Computed values

Crystal, Space group, Case, Functional, Result, measured
wurtzite cadmium telluride, P63mc, -, PET-OMAD-S (machine-learned potential), second-order elastic constant C44 11.52 GPa; νH 0.354; polycrystalline longitudinal elastic wave velocity vl 3.153 km s⁻¹; transverse acoustic velocity vT in polycrystalline form 1.498 km s⁻¹; Debye temperature derived from elastic moduli 154.5 K, "CdTe (F-43m): Debye temperature 164 K (from elastic constants); CdTe (zincblende, F-43m): Poisson's ratio 0.41, longitudinal speed of sound 3.4 km/s (300 K), transverse speed of sound 1.7 km/s (300 K)"
PtCu2Al, P-3m1, -, EAM (force field), second-order elastic constant C44 18.82 GPa; νH 0.379; polycrystalline longitudinal elastic wave velocity vl 3.383 km s⁻¹; transverse acoustic velocity vT in polycrystalline form 1.495 km s⁻¹; Debye temperature derived from elastic moduli 212.5 K, -
tetragonal ordered Hf0.5Ti0.5C, P4/mmm, -, PET-OMat-S (machine-learned potential), second-order elastic constant C44 145.6 GPa; νH 0.221; polycrystalline longitudinal elastic wave velocity vl 7.014 km s⁻¹; transverse acoustic velocity vT in polycrystalline form 4.198 km s⁻¹; Debye temperature derived from elastic moduli 613.3 K, -
tetragonal MoRuNiAl intermetallic, P4mm, -, MACE-MPA-0 (machine-learned potential), second-order elastic constant C44 103.1 GPa; νH 0.300; polycrystalline longitudinal elastic wave velocity vl 6.009 km s⁻¹; transverse acoustic velocity vT in polycrystalline form 3.210 km s⁻¹; Debye temperature derived from elastic moduli 448.2 K, -
zinc-blende BP, F-43m, at 20 GPa, PBE, second-order elastic constant C44 218.9 GPa; νH 0.186; polycrystalline longitudinal elastic wave velocity vl 12.12 km s⁻¹; transverse acoustic velocity vT in polycrystalline form 7.523 km s⁻¹; Debye temperature derived from elastic moduli 1124 K, "BP (F-43m) at ambient pressure: C44 160 GPa (293 K), Poisson's ratio 0.19, Debye temperature 950 K (calorimetric, T→0 limit from published cryogenic heat capacities)"
tetragonal RuTaAl2 intermetallic, I4/mmm, -, PET-OMAD-S (machine-learned potential), second-order elastic constant C44 77.44 GPa; νH 0.352; polycrystalline longitudinal elastic wave velocity vl 5.193 km s⁻¹; transverse acoustic velocity vT in polycrystalline form 2.480 km s⁻¹; Debye temperature derived from elastic moduli 336.2 K, -
tetragonal cesium superoxide, I4/mmm, -, PET-OMAD-S (machine-learned potential), second-order elastic constant C44 1.39 GPa; νH 0.383, -
trigonal TiTaN2 (titanium tantalum nitride), P-3m1, -, MACE-MPA-0 (machine-learned potential), second-order elastic constant C44 105.1 GPa; νH 0.299; polycrystalline longitudinal elastic wave velocity vl 7.071 km s⁻¹; transverse acoustic velocity vT in polycrystalline form 3.787 km s⁻¹; Debye temperature derived from elastic moduli 577.0 K, -
tetragonal Mg2HgSeTe2, I-4m2, -, PET-OMAD-S (machine-learned potential), second-order elastic constant C44 16.63 GPa; νH 0.375; polycrystalline longitudinal elastic wave velocity vl 3.215 km s⁻¹; transverse acoustic velocity vT in polycrystalline form 1.438 km s⁻¹; Debye temperature derived from elastic moduli 153.4 K, -
tetragonal Sc2Fe intermetallic, I4/mcm, -, PET-OMAD-S (machine-learned potential), second-order elastic constant C44 9.71 GPa; νH 0.386; polycrystalline longitudinal elastic wave velocity vl 5.073 km s⁻¹; transverse acoustic velocity vT in polycrystalline form 2.187 km s⁻¹; Debye temperature derived from elastic moduli 281.6 K, -
hexagonal MoAl2 intermetallic, P6/mmm, -, PET-OMat-S (machine-learned potential), second-order elastic constant C44 52.98 GPa; νH 0.292; polycrystalline longitudinal elastic wave velocity vl 6.681 km s⁻¹; transverse acoustic velocity vT in polycrystalline form 3.620 km s⁻¹; Debye temperature derived from elastic moduli 485.6 K, -
cubic PTO, -, -, PBEsol, second-order elastic constant C44 100.6 GPa; νH 0.279; polycrystalline longitudinal elastic wave velocity vl 6.209 km s⁻¹; transverse acoustic velocity vT in polycrystalline form 3.441 km s⁻¹; Debye temperature derived from elastic moduli 497.6 K, "C44 62 GPa (cubic paraelectric, 783 K); PbTiO3 (tetragonal perovskite, P4mm): Poisson's ratio 0.2; PbTiO3 (P4mm): Debye temperature 337 K (polycrystal, calorimetric, specific heat)"
rock-salt calcium sulfide, -, at 1 GPa, PBEsol, second-order elastic constant C44 33.75 GPa; νH 0.230; polycrystalline longitudinal elastic wave velocity vl 6.747 km s⁻¹; transverse acoustic velocity vT in polycrystalline form 3.995 km s⁻¹; Debye temperature derived from elastic moduli 469.8 K, -
trigonal GaBNP, P3m1, -, PET-OMAD-S (machine-learned potential), second-order elastic constant C44 83.93 GPa; νH 0.221; HV (empirical estimate) 16.54 GPa; polycrystalline longitudinal elastic wave velocity vl 8.283 km s⁻¹; transverse acoustic velocity vT in polycrystalline form 4.957 km s⁻¹; Debye temperature derived from elastic moduli 719.6 K, -
rhombohedral V3S2 (vanadium sulfide), R32, -, PET-OMat-S (machine-learned potential), second-order elastic constant C44 65.96 GPa; νH 0.340; polycrystalline longitudinal elastic wave velocity vl 6.340 km s⁻¹; transverse acoustic velocity vT in polycrystalline form 3.122 km s⁻¹; Debye temperature derived from elastic moduli 429.1 K, -
Al, Fm-3m, at 10 GPa, PBE, second-order elastic constant C44 59.60 GPa; νH 0.312; polycrystalline longitudinal elastic wave velocity vl 7.967 km s⁻¹; transverse acoustic velocity vT in polycrystalline form 4.168 km s⁻¹; Debye temperature derived from elastic moduli 564.2 K, "Al (Fm-3m) at ambient pressure: C44 28.34 GPa (single crystal, 298 K), Poisson's ratio 0.345 (isotropic), longitudinal speed of sound 6260 m/s (from measured elastic properties), transverse speed of sound 3.04 km/s (298 K); Al (fcc, Fm-3m) at ambient pressure: Debye temperature 395 K"